Simulation summary

We ran r²SCAN with HSE06 band edges on a vanadium self-interstitial in columbite-type magnesium metavanadate (No. 60) (in the growth that favours it most) (remark: further charges may be stable) and found that its formation energy (charge +5, Fermi level at VBM) is -9.12 eV, its formation energy (charge +4, Fermi level at VBM) is -7.07 eV, its formation energy (charge +3, Fermi level at VBM) is -4.63 eV, its formation energy (charge +2, Fermi level at VBM) is -2.27 eV, its formation energy (charge +1, Fermi level at VBM) is 0.25 eV and its formation energy (charge 0, Fermi level at VBM) is 2.77 eV.
When CsRbZnFeH6 (No. 156) is calculated with HSE06+BSE, the E_X (lowest bright state) is 3.127 eV.
When ZrCoGe (001) (No. 129) (6.4 Å film) is calculated with DFT-PBEsol, the ⟨d_NN⟩ is 2.516 angstrom, the slab thickness between the outermost nuclei is 3.717 angstrom and the shortest interatomic contact is 2.447 angstrom.
When Ta2Nb6W (No. 2) is calculated with DFT-r2SCAN, the Im ε_inter at ħω = 3 eV is 19 and the Im ε_inter at ħω = 5 eV is 23.
When trigonal MgI2(0001) covered by rhombohedral Al2O3(0001) is calculated with r²SCAN+rVV10, the W_sep is 0.316 J m⁻², the shortest nearest-neighbour distance across the interface is 2.91 angstrom and the interface dipole potential is 0.364 eV.
When the Sc_i defect in Sc2In4O9 (No. 165) is calculated with r²SCAN with HSE06 band edges (remark: further charges may be stable), the unpaired electron number in the q = +3 state is 0.00 and the unpaired electron number in the q = +2 state is 1.
When A15 V3Pd is calculated with DFT-r2SCAN, the heat of formation is -0.2 eV atom⁻¹.
We ran r²SCAN+rVV10 on Ba2MgPd2 (No. 166) and found that its exfoliation energy (E_exf) is 25.7 meV/Å^2, its exfoliation energy is 91 meV per atom, its E_exf (lower-energy stacking) is 30.5 meV/Å^2, its monolayer density of states at the Fermi level is 0.25 per eV per atom and its monolayer band overlap is 0.13 eV.
We ran DFT-r2SCAN on SrRh2 (111) (No. 227) (top layer Rh, then Sr and, on the other side, top layer Sr, then 3 Rh) and found that its average surface energy is 1.21 J m⁻² and its average of the principal surface stresses (mean of both faces, tension positive) is 2.3 N/m.
We ran r²SCAN shifted to the HSE06 gap on ThV2O6(SeO3) (No. 57) and found that its photon energy hν at the 1 per micron onset of direct absorption is 3.73 eV, its computed onset energy in excess of the band gap E_g is 0.09 eV, its photon energy hν at the 10 per micron onset of direct absorption is 4.38 eV, its direct absorption coefficient at 589 nm is 0.00 per μm and its ideal solar conversion efficiency of a 0.5 micron thick PV cell without phonon-assisted absorption is 0.5 %.
We ran r²SCAN+rVV10 on RaPH (No. 160) and found that its Ra RMS displacement per axis at 0 K is 0.038 angstrom, its P RMS displacement per axis at 0 K is 0.061 angstrom and its H RMS displacement per axis at 0 K is 0.164 angstrom.
When NiPtP (No. 11) is calculated with DFT-r2SCAN, the wavelength at the reflectance minimum is 430 nm and the reflectivity at the dip is 45 %.
When IrRhZnAl (No. 216) is calculated with DFT-r2SCAN, the heat of formation is -0.8 eV atom⁻¹.
When Ag2InAsS4 (No. 1) is calculated with DFT-r2SCAN, the bulk elastic modulus is 38 GPa.
We ran DFT-r2SCAN on Si3C (Imm2) (-4.5% biaxial strain in the (001) plane) (remark: without LO-TO splitting) and found that its top zone-centre optical mode is 701 cm^-1.
When CrF4 (C2/c) is measured, the volume is 12.42 Å³/atom (diffraction). We ran r²SCAN+U+rVV10 on CrF4 (P21/c) and found that its volume per atom is 12 Å³/atom.
We ran r²SCAN+rVV10 on Tl2ErBiS4 (No. 10) and found that its 6p-projected electron count per Bi site in the occupied bands is 2.1, its 3p-projected electron count per S site in the occupied bands is 4.7 and its mean energy of the filled sulfur 3p states measured from the valence band edge is -2.55 eV.
We ran r²SCAN+rVV10 on V3InSb5 (No. 191) and found that its 3d-projected electron count per V site in the occupied bands is 4.0, its centroid of the occupied V 3d PDOS (E_F = 0) is -1.87 eV, its 5s-projected electron count per In site in the occupied bands is 1.8, its centroid of the occupied In 5s PDOS (E_F = 0) is -4.57 eV, its 5p-projected electron count per In site in the occupied bands is 1.1 and its 5s-projected electron count per Sb site in the occupied bands is 1.7.
We ran DFT-r2SCAN on Rb2PbF4 (No. 55) and found that its ⟨q_Bader⟩(Rb) is 0.90 e, its ⟨q_Bader⟩(Pb) is 1.56 e and its ⟨q_Bader⟩(F) is -0.84 e.
We ran DFT-r2SCAN on Ag2BrF2 (Immm) and found that its ħω_p is 2.77 eV, its rms band velocity at the Fermi level is 3.48 ×10⁵ m/s, its ρ_0λ product is 24.7 ×10⁻¹⁶ Ω m², its plasma frequency along the direction where it is lowest is 0.55 eV, its maximum plasma frequency is 4.57 eV and its ρ × λ (best axis) is 9.58 ×10⁻¹⁶ Ω m².
We ran DFT-r2SCAN on KNaLaNbO5 (P4/nmm) and found that its m_e* (DOS) is 0.97 m_e, its 300 K effective density of conduction-band states N_C is 2.4e+19 cm⁻³, its CB1–CB2 separation is 0.42 eV, its hole effective mass m_h* is 2.5 m_e, its DOS effective mass m*_DOS (holes) is 11 m_e and its VB effective density of states at room temperature is 8.6e+20 cm⁻³.
When V3C2N (Immm) (+0.5% biaxial strain in the (001) plane) is calculated with PBEsol+DMFT, the largest screened d-shell local moment in the paramagnetic phase is 0.182 Bohr magnetons, the largest instantaneous d-shell magnetic moment is 1.746 Bohr magnetons and the quasiparticle mass enhancement 1/Z is 1.287.
In experiments on SrC2 (I4/mmm), the formation enthalpy is -18 kcal/mol, or -0.26 eV/atom (298 K). We ran DFT (LDA) on strontium carbide (SrC2) (No. 136) and found that its heat of formation is 0.2 eV atom⁻¹.
We ran WC on TaVCo3Cu (No. 160) and found that its D(E) averaged from about 0.2 eV below to about 0.2 eV above E_F is 1.263 states/eV per atom.